Calculated properties

Q: What does r²SCAN+U give for CaLaFeTiO6 (space group Pc)?
A: The hole effective mass along b is 3.1 m_0, the hole effective mass along [100] is 3.3 m_0 and the mh* (⊥ ab plane) is 6.8 m_0.

Q: What does HSE06+D3(BJ) give for monoclinic Se10Sn3V2 (space group C2/m)?
A: The total magnetic moment per atom is 0.13 μ_B/atom.

Task: estimate the HSE06 with spin–orbit coupling result for holes in Ca4P2Te (space group I-42d).
Answer: S (600 K, doping 1e+18 cm⁻³) 547 uV/K, S (600 K, doping 1e+19 cm⁻³) 351 uV/K, S (600 K, doping 1e+20 cm⁻³) 173 uV/K and S (600 K, doping 1e+21 cm⁻³) 66 uV/K

Task: estimate the r²SCAN+rVV10 result for monoclinic Cl6CuRbRu (space group C2).
Answer: total magnetic moment per atom 0.22 μ_B/atom

Q: What does DFT-r2SCAN give for tetragonal Fe5Hf4V (space group P4/mmm)?
A: The absolute local spin moment on V including SOC is 1.73 μ_B and the total spin magnetic moment with spin-orbit coupling is 2.41 μB per formula unit.

Task: estimate the r²SCAN+rVV10 result for cubic Rh2P (111)/hexagonal Sc2O2S (0001).
Answer: minimum atom–atom distance between film and substrate 2.32 Å and interface dipole 0.425 eV

Q: What does r²SCAN+D3(BJ) give for 2H-tungsten diselenide (+3% shear, axes [11-20] and [0001]) (remark: without LO-TO splitting)?
A: The highest Γ-point phonon frequency is 311 cm^-1.
As measured, unstrained WSe2 (P63/mmc) has a highest zone-centre phonon of 310 cm⁻¹ (resonant Raman scattering).

Q: What does DFT-r2SCAN give for tetragonal Mg3Ni4Sc (space group P4/mmm)?
A: The bulk elastic modulus is 98 GPa.

Task: estimate the DFT-r2SCAN result for tetragonal B2NiTa2 (space group P4/mbm).
Answer: interband imaginary permittivity ε″ at 0.5 eV 56, interband imaginary permittivity ε″ at 0.75 eV 39, interband imaginary permittivity ε″ at 1 eV 25, interband imaginary permittivity ε″ at 1.25 eV 19, interband imaginary permittivity ε″ at 1.5 eV 19 and interband imaginary permittivity ε″ at 2 eV 18

Q: What does HSE06 with spin-orbit coupling where it matters, at 300 K give for GeS (space group P21/m) (carriers: electrons)?
A: The m*_DOS,e (HSE06) is 0.30 m_0.

Task: estimate the r²SCAN+U result for monoclinic As2CoO6Tc (space group C2/c).
Answer: largest atomic magnetic moment 2.54 μ_B, net magnetization 0.00 T and E(lowest non-FM order) − E(FM) -39 meV per magnetic atom

Q: What does r²SCAN with spin–orbit coupling give for holes in tetragonal Au2F8Sr (space group I422) (remark: The holes are so heavy that they may hop rather than move in bands, which the calculation assumes)?
A: The S (300 K, doping 1e+18 cm⁻³) is 800 uV/K, the S (300 K, doping 1e+19 cm⁻³) is 601 uV/K, the S (300 K, doping 1e+20 cm⁻³) is 404 uV/K and the S (300 K, doping 1e+21 cm⁻³) is 215 uV/K.